Within r2SCAN, Ta2CN (P4/mmm) is found to have an average volume per atom of 11 Å^3/atom.

Br6Cs2InSn (#123) was studied in r²SCAN+rVV10, where its average volume per atom equals 38 Å^3/atom.

Within r2SCAN, Al(HF2)F2 (Cccm) is found to have an average volume per atom of 10 Å^3/atom.

Ga2NP (P3m1) was studied in LDA, where its average volume per atom equals 16 Å^3/atom.

Within r²SCAN+rVV10, As2K2Sn (#72) is found to have an average volume per atom of 33 Å^3/atom.

Within r²SCAN+rVV10, Hf2Se (P63/mmc) is found to have an average volume per atom of 21 Å^3/atom.

Within r²SCAN+U, Lu2NiMnO6 (R3) is found to have an average volume per atom of 11 Å^3/atom.

Within r2SCAN, MgNaP (#62) is found to have an average volume per atom of 20 Å^3/atom.

Measurements on BW (I41/amd) find a volume of 10.27 Å³/atom (diffraction). β-BW (#63) was studied in RPBE, where its average volume per atom equals 11 Å^3/atom.

Within r2SCAN, LaIrGaSn2 (P4/nmm) is found to have an average volume per atom of 23 Å^3/atom.

As measured, CaTiO3 (I4/mcm) has a volume of 11.76 Å³/atom (298 K, diffraction). Within r2SCAN, tetragonal CaTiO3 (I4/mcm) is found to have an average volume per atom of 11 Å^3/atom.

GeHgLi2Se4 (#121) was studied in HSE06, where its average volume per atom equals 25 Å^3/atom.

CsGeIO6 (#149) was studied in PBE, where its average volume per atom equals 18 Å^3/atom.

In the lab, SiC (F-43m) shows a volume of 10.35 Å³/atom (diffraction). 3C-SiC (F-43m) was studied in PET-OMat-S (machine-learned potential), where its average volume per atom equals 10 Å^3/atom.

Within r²SCAN+rVV10, AuCs2Pd (#164) is found to have an average volume per atom of 37 Å^3/atom.

Experimentally, Li2AuIn (F-43m) has a volume of 16.90 Å³/atom (diffraction). Within revTPSS, Li2AuIn (F-43m) is found to have an average volume per atom of 17 Å^3/atom.